DFT results

formula	space group	functional	shear modulus of a randomly oriented polycrystal [GPa]	effective isotropic Young modulus Y [GPa]	ν (polycrystalline)	elastic constant C$_{11}$ [GPa]	elastic constant C$_{12}$ [GPa]	elastic constant C$_{13}$ [GPa]	expt.
PbFCl-type strontium fluoride chloride	-	vdW-DF2	24.4	63.1	0.291	85.4	26.9	39.1	C11 = 93.8 GPa (ultrasonic and Brillouin scattering), C12 = 29.6 GPa (ultrasonic and Brillouin scattering)
chalcopyrite CdSnAs2	I-42d	r2SCAN+D3	25.8	67.3	0.305	79.8	46.4	47.0	Young's modulus = 75.3 GPa
chalcopyrite CdGeAs2	I-42d	PBEsol	28.9	74.9	0.294	88.8	47.3	48.5	shear modulus = 28 GPa, Young's modulus = 76.2 GPa, Poisson's ratio = 0.32, C11 = 94.5 GPa (tetragonal, single crystal, 298 K), C12 = 60.5 GPa (single crystal), C13 = 59.7 GPa (tetragonal, single crystal, 298 K)
alpha-Ti	P63/mmc	r2SCAN+D4	53.8	140	0.303	191	88.1	77.0	shear modulus = 44 GPa (α (hcp), 293 K), Young's modulus = 110 GPa (hcp), Poisson's ratio = 0.321 (isotropic), C11 = 162.4 GPa (hcp, single crystal, 298 K), C12 = 90 GPa (single crystal), C13 = 69 GPa (α, hexagonal close-packed, single crystal, 298 K, adiabatic)